First-principles data

Q: What does hybrid DFT (HSE06) give for Ni$_2$PtRh$_2$Co$_3$ (Cm)?
A: The calculated band gap is 0.00 eV.

Q: What does GW (G0W0@r2SCAN) give for Bi$_6$Ca$_4$O$_{13}$ (Amm2)?
A: The calculated band gap is 3.31 eV.
Experiment gives it a band gap of 2.82 eV (powder, diffuse reflectance).

Task: estimate the optB88-vdW result for Ni$_{12}$Pd$_3$Mn (P4/mmm).
Answer: calculated band gap 0.00 eV

Task: estimate the hybrid DFT (HSE06) result for Al4V2O9 (P-3c1).
Answer: calculated band gap 2.63 eV

Task: estimate the hybrid DFT (HSE06) result for Al$_6$Sc$_4$MgO$_{16}$ (P2/c).
Answer: calculated band gap 5.87 eV

Q: What does DFT-PBEsol give for SrLi$_2$Na$_2$P$_2$ (R-3m)?
A: The calculated band gap is 1.05 eV.

Task: estimate the r2SCAN+U result for Li$_2$Ni$_3$P$_4$O$_{14}$ (P2$_1$/c).
Answer: calculated band gap 4.31 eV

Q: What does hybrid DFT (HSE06) give for Cu$_2$Ca$_3$O$_4$Br$_2$ (I4/mmm)?
A: The calculated band gap is 2.72 eV.

Task: estimate the hybrid DFT (HSE06) result for Lu2Nb2O7 (Fd-3m).
Answer: calculated band gap 1.12 eV

Q: What does DFT (r2SCAN) give for V$_6$BaS$_8$ (R-3)?
A: The calculated band gap is 0.00 eV.

Q: What does DFT (r2SCAN) give for Cs$_5$IO$_6$ (C2/m)?
A: The calculated band gap is 2.15 eV.

Q: What does hybrid DFT (HSE06) give for Sc$_6$As$_2$Se$_3$S (C2/m)?
A: The calculated band gap is 0.00 eV.

Q: What does DFT-PBEsol give for CuSr$_2$O$_2$Cl$_2$ (I4/mmm) (+1% [110] uniaxial strain)?
A: The calculated band gap is 0.00 eV.
Experiment gives unstrained CuSr2O2Cl2 (I4/mmm) an optical gap of 2.0 eV (roughly, at the peak of the charge-transfer exciton, at an unstated temperature, from the optical absorption spectrum).

Task: estimate the hybrid DFT (HSE06) result for Fe$_4$YLa$_3$O$_{12}$ (Pm).
Answer: calculated band gap 3.64 eV

Q: What does GLLB-SC give for HP3-SiS$_2$?
A: The calculated band gap is 5.34 eV.

Task: estimate the DFT-PBEsol result for BiZn$_3$Ca$_3$Sb$_2$H$_3$ (R3).
Answer: calculated band gap 0.84 eV

Task: estimate the DD-r2SCANH with spin-orbit coupling result for bismuthinite (Bi$_2$S$_3$) (Pnma) (geometry: r2SCAN-rVV10).
Answer: calculated band gap 1.48 eV
Measurements on it find a band gap of 1.3 eV (direct).

Task: estimate the mTASK result for In$_2$BaO$_4$ (Fd-3m) (under 4.5 GPa pressure).
Answer: calculated band gap 3.64 eV
Experiment gives In2BaO4 (monoclinic, P21/c) at ambient pressure a band gap of 2.8 eV (powder, diffuse reflectance).

Task: estimate the HISS result for Hf5Fe4Ge (P4/mmm).
Answer: calculated band gap 0.00 eV

Q: What does hybrid DFT (HSE06) give for Mg2Cd2HgTe5 (R3m) (at 1.5 GPa)?
A: The calculated band gap is 1.39 eV.

Task: estimate the hybrid DFT (HSE06) result for V$_2$FeK$_3$O$_8$ (P-3m1).
Answer: calculated band gap 3.32 eV

Q: What does CAM-B3LYP give for Ag3In2GaO6 (C2/m)?
A: The calculated band gap is 4.79 eV.

Task: estimate the r2SCAN+U result for LiAgMn2Cl6 (R3).
Answer: calculated band gap 3.96 eV

Q: What does DFT (r2SCAN) give for CoCeGe$_3$ (I4mm) (uniaxially strained by +1% along [100], zero transverse strain)?
A: The calculated band gap is 0.00 eV.
Experiment gives unstrained CoCeGe3 (I4mm) a band gap of 0 eV (a metal, no gap).

Q: What does DFT (r2SCAN) give for Nd10OSe14 (I41/acd) (remark: 4f levels left out)?
A: The calculated band gap is 1.75 eV.

Q: What does hybrid DFT (HSE06) give for TiTa5Pt2 (P-4m2)?
A: The calculated band gap is 0.00 eV.

Q: What does DFT (r2SCAN) give for MoP (Pnma)?
A: The calculated band gap is 0.00 eV.
In the lab, MoP (P-6m2) shows a band gap of 0 eV (a metal, no gap).

Task: estimate the DD-r2SCANH with spin-orbit coupling result for CdCu$_2$SiTeS$_3$ (Cm).
Answer: calculated band gap 1.86 eV

Task: estimate the G0W0 with spin-orbit coupling result for Lu$_2$Se$_2$S (Immm).
Answer: calculated band gap 2.15 eV

Q: What does hybrid DFT (HSE06) give for TcBa$_2$H$_7$ (Cm) ([001], [010] shear strain component = +6.75%)?
A: The calculated band gap is 2.69 eV.

Q: What does hybrid DFT (HSE06) give for C6H4AgN3O3 (P2_1/c)?
A: The calculated band gap is 3.69 eV.

Task: estimate the hybrid DFT (HSE06) result for chalcopyrite AgAlSe2 (I-42d) (+1% biaxial strain in the (001) plane).
Answer: calculated band gap 2.31 eV
When unstrained AgAlSe2 (I-42d) is measured, the band gap is 2.55 eV.